DFT results

formula	symmetry	case	method	remark	result	experimental value
MnPt3O6	Cmmm, No. 65	-	GW (G₀W₀@r²SCAN)	-	Z_VBM 0.72; QP renormalization factor Z_CBM 0.73	-
Ca2Pt4InGa3	P-4m2, No. 115	-	DFT-r2SCAN	-	volume per atom 19 Å³/atom	-
Rb3LaPu2Se6	C2/m, No. 12	-	r²SCAN+rVV10	-	net spin moment 0.8 Bohr magnetons per atom	-
Ca2ScWO6	P21/c, No. 14	(010) facet, outermost layer O, subsurface O and Ca, from the bulk band edges	DFT-HSE06	-	E_vac − E_VBM 4.1 eV	-
Sm(NH2SO3)3·2H2O	P-1	-	r²SCAN+rVV10	-	45 component of the elastic stiffness tensor in Voigt notation -2.2 GPa; 46 component of the elastic stiffness tensor in Voigt notation 0.4 GPa; 56 component of the elastic stiffness tensor in Voigt notation -5.2 GPa	-
Mg5Cu3	Cmmm, No. 65	-	DFT-PBEsol	-	calculated band gap 0.0 eV	-
ScCoB	Pnma, No. 62	-	DFT-r2SCAN	-	volume-normalized absorption cross section of a small nanosphere in water (400–700 nm) 15 μm²/μm³; volume-normalized absorption cross section of a small nanosphere in water (700–1350 nm) 4.6 μm²/μm³	-
Ta2TiSi2C5	P3m1, No. 156	ordering with P3m1 symmetry, 30% of pairs unlike	PET-OMAD-S (machine-learned potential)	-	B_0 195 GPa	-
CSe2	Pa-3	at 4 GPa	DFT (LDA)	doubtful: it includes the strain energy of another functional's geometry	ΔH relative to P42/mnm -14.75 meV per atom	-
MnAlF5	C2/c, No. 15	-	r²SCAN+U	-	ΔH_f -3.5 eV per atom	-
Sr3PbO4	I-43m, No. 217	-	DFT-r2SCAN	-	calculated band gap 2.0 eV	-
ordered Mg0.8Zn0.2O	C2/m, No. 12	vacant zinc site, growth conditions most conducive to defect formation	r²SCAN with HSE06 band edges	further charges may be stable	E_f(q = +2, E_F = E_VBM) 4.19 eV; E_f(q = -1, E_F = E_VBM) 4.55 eV; E_f(q = -2, E_F = E_VBM) 6.05 eV	-
Ca2VO4	Pbam, No. 55	(010) facet, outermost layer CaO, subsurface O, from the bulk band edges	r²SCAN+U	-	E_vac − E_VBM 3.3 eV	-
Sr2PdTiO6	P21/c, No. 14	-	DFT-r2SCAN	-	Ti NQCC (absolute value) 1.53 MHz; position of the highest-frequency peak in the titanium NQR spectrum 0.315 MHz	-
Sc2TiRe3	R-3m, No. 166	-	DFT-r2SCAN	-	ΔH_f -0.3 eV per atom	-
RhOF	Pmmn, No. 59	-	r²SCAN+rVV10	-	lattice vibrational free energy at 50 K 70 meV per atom; lattice vibrational free energy at 100 K 68 meV per atom; lattice vibrational free energy at 200 K 61 meV per atom; lattice vibrational free energy at 298 K 46 meV per atom; lattice vibrational free energy at 600 K -33 meV per atom; lattice vibrational free energy at 1000 K -194 meV per atom	-
LiNi6Ga5O16	C2, No. 5	-	DFT-r2SCAN	-	elastic shear modulus 78 GPa; Young modulus 206 GPa	-
B4PAsSb2	R3m, No. 160	-0.5% uniaxial deformation along [11-20]	DFT-r2SCAN	-	lowest zone-center optical phonon frequency (negative if imaginary) 82.51 cm⁻¹	-
Zn2SiTe4	P-42m, No. 111	-	DFT-HSE06	-	calculated band gap 0.5 eV	-
TiSeS	P-3m1, No. 164	temperature: 300	r²SCAN+rVV10	-	highest principal lattice thermal conductivity (LTC) at 300 K from an r2SCAN phonon BTE calculation 7.90 W/mK; mean κ_lat at 300 K with no phonon–isotope scattering (r2SCAN phonon BTE) 5.96 W/mK; Γ_4ph/Γ_total of heat-carrying phonons at 300 K (r2SCAN, BTE) 6.0 %; mean free path above which phonons carry half of the heat at 300 K (Boltzmann transport, r²SCAN) 45.2 nm; lattice thermal conductivity along the a axis at 300 K from the Boltzmann transport equation with r2SCAN 7.90 W/mK; κ_lat,b (300 K, BTE, r2SCAN) 7.90 W/mK	TiSeS (alloy, P-3m1): thermal conductivity = 0.96 W/(m K) (300 K, less the electrons' part)
Zr2Co6B	Fm-3m, No. 225	-	DFT-r2SCAN	-	net spin moment 0.3 Bohr magnetons per atom	-
Cs3LaY2S6	C2/m, No. 12	evaluated at temperature T = 600 K	r²SCAN+rVV10	-	cutoff frequency for 50% of the phonon heat transport 39 cm⁻¹; cutoff frequency for 90% of the phonon heat transport 125 cm⁻¹	-
Ce2Fe2O3S2	I4/mmm, No. 139	-	DFT-r2SCAN	-	net spin moment 1.0 Bohr magnetons per atom	-
Mg4HfN4	P2/m, No. 10	-	G₀W₀@r²SCAN	-	fast impact-ionisation onset E_onset (electrons, G0W0) 6.9 eV; calculated G0W0 quasiparticle gap used in the ionisation rate calculation 2.55 eV; one-shot GW lifetime of electrons 15 eV above the bottom of the conduction band 0.73 fs	-
Ba3Cu4Zn2	C2/m	-	DFT-r2SCAN	-	⟨V_Bader⟩(Ba) 31.0 Å3; ⟨V_Bader⟩(Cu) 22.6 Å3; ⟨V_Bader⟩(Zn) 22.5 Å3	-
LiCaMgSiN3	C2/m	at 600 K	DFT-r2SCAN	-	median free path of the heat carriers 3.8 nm; median group velocity of heat-carrying phonons 4.3 km/s; thermal-conductivity-weighted median phonon lifetime 0.89 ps	-
Rb3Fe2S4	Pnma, No. 62	evaluated at temperature T = 300 K	r²SCAN+rVV10	-	cutoff frequency for 50% of the phonon heat transport 29 cm⁻¹; cutoff frequency for 90% of the phonon heat transport 96 cm⁻¹	-
Ba3Mg2Cu2P4	P-3m1, No. 164	-	DFT-r2SCAN	-	lowest zone-center optical phonon frequency (negative if imaginary) 52.33 cm⁻¹	-
Y2V4Si3C3	C2/c, No. 15	-	DFT-r2SCAN	-	shortest V–C bond length 2.01 Å; shortest Y–C bond length 2.40 Å; minimum Si–Si interatomic distance 2.65 Å	-
Ba4N2IBr	R-3m	-	r²SCAN+rVV10 shifted to the HSE06 gap	-	calculated absorption onset relative to the band gap 0.52 eV; threshold energy for direct absorption of 10 per micrometer 2.95 eV; α_direct at λ = 589 nm 0.18 per μm; photovoltaic efficiency limit of a 0.5 μm film from direct optical transitions 12.7 %	-
crystalline MoZrN2 electrode on a-Al2O3, interfacial oxygen 7 nm⁻²	-	-	DFT-r2SCAN	a learned potential made the glass	vacuum WF of the gate electrode with the dielectric removed 5.118 eV	-
BaZnSe2	Pnma, No. 62	-	r²SCAN+rVV10	-	CBM effective mass 0.48 mₑ	-